{"formula": "YIrTeS2", "sg": "Pnma", "xc": "r2SCAN", "heat of formation [eV per atom]": -1.2}
{"formula": "Sn2HfS3Se3", "sg": "R3", "xc": "rVV10", "lowest zone-center optical phonon frequency (negative if imaginary) [cm⁻¹]": 53.80}
{"formula": "FeRuSrO6", "sg": "P-31c", "xc": "r2SCAN", "directional harmonic mean hole mass ⟨1/mh*⟩⁻¹ [m0]": 3.700, "maximum site-projected spin moment [Bohr magnetons]": 2.493, "energy relative to the P312 ordering [meV/atom]": -0.508}
{"formula": "Cs2GeCl2I2", "sg": "I4/mmm", "xc": "PBEsol", "bulk modulus B [GPa]": 17}
{"formula": "In2SbP", "sg": "I-42d", "case": "temperature: 300", "xc": "r2SCAN", "c-axis lattice thermal conductivity at room temperature from the Boltzmann transport equation with r2SCAN [W/m·K]": 13.41}
{"formula": "SnZnRhRu", "sg": "F-43m", "case": "(111) surface, top layer half a layer of Rh, then Zn and, on the other side, top layer half a layer of Rh, then Sn", "xc": "r2SCAN", "γ_avg [J m-2]": 2.04, "mean surface stress (fxx + fyy)/2 (tension positive) [N/m]": 2.2}
{"formula": "Pt", "sg": "Fm-3m", "xc": "HSEsol", "net spin moment [μB/atom]": 0.5}
{"formula": "La4N2Se3", "sg": "C2/m", "xc": "r²SCAN+rVV10", "energy separation ΔE to the next valence band [eV]": 0.07}
{"formula": "MnSb(10-10) grown on Pd4Se(100)", "xc": "r²SCAN+rVV10", "interfacial work of separation [J m-2]": 3.04, "closest atomic contact across the interface [angstrom]": 2.55}
{"formula": "Ga2Se3", "sg": "P61", "case": "+1% biaxial strain in the (10-10) plane", "experiment": "unstrained Ga2Se3 (Cc): volume 24.56 Å³/atom (diffraction)", "xc": "HSE06", "cell volume per atom [Å^3/atom]": 26}
{"formula": "Pa2MnPbO8", "sg": "Cmmm", "xc": "r2SCAN", "mean combined spin moment of each Mn atom and the polarization it induces [Bohr magnetons]": 3.2}
{"formula": "GaAgSe2", "sg": "P-4m2", "case": "temperature: 300 K", "experiment": "GaAgSe2 (I-42d): thermal conductivity 1.1 W/(m K) (single crystal, in the basal plane), thermal conductivity 1 W/(m K) (single crystal, along c)", "xc": "r²SCAN+rVV10", "κph ∥ a [W/m·K]": 1.4, "b-axis lattice thermal conductivity [W/m·K]": 1.4, "c-axis lattice thermal conductivity [W/m·K]": 0.72}
{"formula": "Ir5Ti4Ca", "sg": "P4/mmm", "xc": "r2SCAN", "Ti–Ir nearest-neighbor distance [angstrom]": 2.56, "shortest Ca–Ca distance [angstrom]": 3.01}
{"formula": "In2CaAs2O7", "sg": "R32", "xc": "r2SCAN", "magnitude of the In quadrupole coupling constant [MHz]": 138, "frequency of the uppermost In NQR line [MHz]": 23.0, "main component Vzz of the EFG tensor at As [×10²¹ V/m²]": -24.7, "EFG asymmetry (As)": 0.00, "magnitude of the As quadrupole coupling constant [MHz]": 186, "frequency of the uppermost As NQR line [MHz]": 92.9}
{"formula": "NbSe2", "sg": "P63mc", "case": "+0.5% axial strain in the [11-20] direction", "experiment": "unstrained NbSe2 (trigonal prismatic polymorph): band gap 0 eV (a metal, no gap)", "xc": "BEEF-vdW", "calculated band gap Eg [eV]": 0.0}
{"formula": "In3Cu8Sc", "sg": "R3m", "xc": "r2SCAN", "cell volume per atom [Å^3/atom]": 15}